Simulation summary

## Pd$_{3}$MgLa$_{2}$Si$_{4}$ (P-4m2)
r2SCAN results
ε′(633 nm): -0.16
imaginary part of the dielectric function at 633 nm: 16

## (211)-oriented MoSc surface (Pm-3m)
PBEsol results
γ$_{surf}$: 0.46 J/m^2

## Ga$_{2}$Ni$_{4}$V$_{3}$ (P-3m1)
r2SCAN results
electronic density of states at the Fermi level N(E$_{F}$): 0.48 per eV per atom

## stannite Cu2ZnGeS4 (I-42m), O substituting for S, 1 in 16
HSE06 results
remark: doubtful: it includes the strain energy of another functional's geometry
substitution energy E$_{sub}$: -0.64 eV

## Cu$_{7}$Cr (Fm-3m)
r2SCAN results
electronic density of states at the Fermi level N(E$_{F}$): 0.33 per eV per atom

## GaIr$_{8}$Nb$_{2}$Y$_{4}$Si$_{5}$ (Cmm2), far pair
PBEsol results
mean density of states in a window of roughly ±0.4 eV centred on E$_{F}$: 0.559 states/eV per atom
pair binding energy (negative = bound): 0.060 eV

## SrCa5Ag6 (P2/m)
r2SCAN results
width of the hyperbolic region: 0.00 eV
average imaginary part of the interband relative permittivity (800–2500 nm): 4.5

## TiPd$_{2}$O$_{6}$ (C2/m)
r2SCAN results
formation energy from the elements: -1.39 eV atom⁻¹

## non-crystalline O$_{0.4545}$Hf$_{0.1818}$Si$_{0.1818}$N$_{0.1818}$, Ga at the Si position, mean over sites
HSE06 results
remark: this method failed its lab check in oxides; a learned potential made the glass
transition level ε(-3/-1) measured from the VBM: 3.92 eV
transition level ε(-3/-1) measured down from the CBM: 0.47 eV

## C$_{12}$H$_{16}$MoO$_{7}$P (P-1)
r²SCAN+rVV10 results
3p-projected electron count per P site in the occupied bands: 1.6
band center ε_3p − E$_{VBM}$ of occupied P states: -6.00 eV
2p-projected electron count per O site in the occupied bands: 4.4
band center ε_2p − E$_{VBM}$ of occupied O states: -5.26 eV

## (10-10)-oriented MoNbSi surface (P-62m), 11.9 Å film
TASK results
work function: 3.86 eV

## Mn$_{2}$TiS$_{6}$, neutral S vacancy defect (next to 2 Mn and 1 Ti) in a sheet, 27-atom cell
HSE06 results
remark: doubtful: the run may have ended in a false, metastable or unconverged electronic or spin state
ionization potential: 5.92 eV

## Zn2GeSiAs4 (I-4)
r²SCAN+SOC results
remark: The undoped crystal's own electrons and holes change the coefficient by 10 μV/K or more up to 10¹⁸ per cm³ at 900 K, and the second set's often at heavier doping and lower temperature too. Those values hang on the gap, and on giving electrons and holes the same relaxation time. r2SCAN usually makes a gap too narrow. HSE06 gives these bands a gap of 1.34 eV
thermoelectric power of the undoped crystal at 600 K: -284 μV/K
thermoelectric power of the undoped crystal at 900 K: -170 μV/K

## IrZn$_{2}$CaO$_{6}$ (C2/c)
r2SCAN results
ratio of bulk to shear moduli (K/G): 3.25
longitudinal sound velocity: 5.58 km s⁻¹
shear-wave speed c$_{s}$: 2.61 km s⁻¹
v$_{m}$: 2.94 km s⁻¹
Θ$_{D}$: 379 K
amorphous limit of the lattice thermal conductivity: 1.1 W m⁻¹ K⁻¹

## monoclinic Cu$_{2}$SiS$_{3}$ (Cc)
HSE06 results
avg. distance from Si to its 4 NNs: 2.151 Å

## AmFe$_{2}$CaO$_{6}$ (P2$_{1}$)
r²SCAN+U shifted to the HSE06 gap results
theoretical E$_{onset}$ − E$_{g}$: 0.05 eV
direct absorption edge (α = 10 μm⁻¹): 2.53 eV
direct absorption coefficient at 589 nm: 0.00 per μm
ideal solar cell efficiency for a 0.5 μm thick absorber with direct absorption only: 16.8 %

## pyrochlore Ru$_{2}$Eu$_{2}$O$_{7}$
r2SCAN results
logarithmic derivative of the magnetic moment with respect to volume: 0.31
modulus of hydrostatic compression: 181 GPa

## Ra2AgF8 (Immm)
r2SCAN results
average QTAIM charge of Ag: 1.55 e
average QTAIM charge of Ra: 1.78 e
average QTAIM charge of F: -0.64 e

## InAg$_{2}$Y$_{5}$ (I4/mcm)
r2SCAN results
average Bader volume of Y: 20.2 Å^3
average Bader volume of Ag: 33.9 Å^3
average Bader volume of In: 45.7 Å^3

## (001)-oriented C$_{10}$H$_{12}$Br$_{10}$S$_{8}$ surface (P-1), terminated by H over H and C
r²SCAN+rVV10 results
outward shift δz of outer H atoms with respect to mid-slab: 0.04 Å

## Ga$_{3}$Cu$_{4}$Y$_{2}$Si (P-4m2)
r2SCAN results
ρλ along the worst axis: 15.8 ×10⁻¹⁶ Ω m²

## ZnNi$_{4}$Ca (P-6m2)
r2SCAN results
magnetic moment: 0.19 μ_B/atom

## Pd$_{2}$Si(0001)/K$_{2}$Te(111)
r²SCAN+rVV10 results
d$_{min}$ (film–substrate): 2.66 Å
interfacial dipole: 2.67 eV

## WTe2 (P-6m2)
r²SCAN+rVV10 results
centroid of the W-projected phonon DOS: 147 1/cm
centroid of the Te-projected phonon DOS: 144 1/cm

## ZnPt$_{3}$V$_{2}$ (P4/mmm)
r2SCAN results
density of states at the Fermi energy including spin-orbit interaction: 0.56 per eV per atom
E$_{coh}$ with spin-orbit coupling: 4.99 eV atom⁻¹

## Sr2Pd3CuSi4 (P-4m2)
r2SCAN results
ρλ along the worst axis: 27.6 ×10⁻¹⁶ Ω m²

## SnZnCu$_{2}$Se$_{3}$S (P1), F at the Se position, site 1a at 0.16 0.64 0.78
DD-RSH-CAM results
transition level ε(-1/+1) measured from the VBM: 0.88 eV
transition level ε(-1/+1) measured down from the CBM: 0.33 eV

## C15 Ir$_{2}$Sc
r2SCAN results
atomic volume: 16.6 A^3/atom
experiment: volume 16.53 Å³/atom (diffraction)

## PtGe contact to InAlAs$_{2}$(001)
r2SCAN results
interfacial energy σ: 0.73 J/m^2

## Ga$_{6}$GeTe$_{10}$ (C2)
r²SCAN+rVV10 results
electron effective mass m$_{e}$* along the b direction: 0.27 m_0
electron effective mass along an axis tilted 3 degrees from [10−1]: 0.43 m_0
electron effective mass along an axis tilted 23 degrees from [101]: 1.3 m_0

## CaMgBe2H8 (P-3)
r²SCAN+SOC results
valence-band spin splitting: 0.00 meV
linear-in-k valence-band spin-splitting parameter: 0.00 eV Å
energy separation of the spin-split conduction bands: 0.00 meV
spin-splitting parameter α of the conduction band: 0.00 eV Å

## Ga$_{2}$Cu$_{7}$Ca$_{3}$ (C2/m), Si at the Ga position, 1 in 6
SOGGA results
mean density of states in a window of roughly ±0.4 eV centred on E$_{F}$: 0.465 states/eV per atom